Computed values

formula  symmetry  system  observed  theory  remark  result
post-perovskite Mn2O3  Cmcm  -  Mn2O3 (Pbca): ordered moment = 3.3 μB (for Mn, 2 K, neutron powder diffraction)  r2SCAN+U  -  maximum atomic magnetic moment μ_max 4.12 Bohr magnetons; saturation magnetic polarisation J_s 0.00 T; ferromagnetic stabilization energy relative to the lowest competing magnetic order -15 meV per magnetic atom
MgHg2F4  I4mm  -  -  r2SCAN+rVV10  -  total magnetic moment per atom 0.00 μB/atom
defect chalcopyrite HgGa2Te4  I-4  -  -  GGA-PBEsol  -  θ_D^el 174.0 K
CrMnRuAl  F-43m  -  -  r²SCAN  -  heat of formation -0.37 eV/atom
LiBF4  C2221  -  -  r²SCAN  -  bulk modulus B_0 4 GPa
ScAlGaN3  P3m1  -  -  GGA-PBE  -  elastic tensor component C13 89.86 GPa; elastic tensor component C33 488.9 GPa; elastic tensor component C44 123.0 GPa; ν_H 0.234; v_L (polycrystal) 9.019 km/s; speed of sound (shear waves, polycrystal) 5.317 km/s
c-BN  -  under biaxial strain of +1% in the (111) plane  -  GGA-PBE  -  electron effective mass m* 0.39 m0
C15 HfNi2  Fd-3m  -  volume = 13.72 Å³/atom (diffraction)  GGA-PBEsol  -  V/N 13.3 Å^3/atom
CaAuBi  F-43m  -  -  r2SCAN+rVV10  -  D_calc 9.15 g cm⁻³; formation energy with respect to competing phases -94 meV/atom; E_coh per atom 3.65 eV/atom; density of states at the Fermi energy 0.09 per eV per atom
ordered Cd0.5Mg0.5S0.5Se0.5  P3m1  -  -  PET-OMAD-S (machine-learned potential)  without LO-TO splitting  maximum zone-center phonon frequency (no LO-TO splitting) 325 cm^-1
Cs2LiF3  Cmcm  -  -  r2SCAN0  -  calculated smallest valence-to-conduction band separation at the same k-point 8.79 eV; D_calc 4.31 g cm⁻³; formation energy with respect to competing phases 22 meV/atom
rock salt NbC  Fm-3m  under biaxial strain of -0.8% in the (111) plane  -  MEAM (force field)  -  lowest zone-centre optic mode frequency (negative when imaginary) 522.2 cm^-1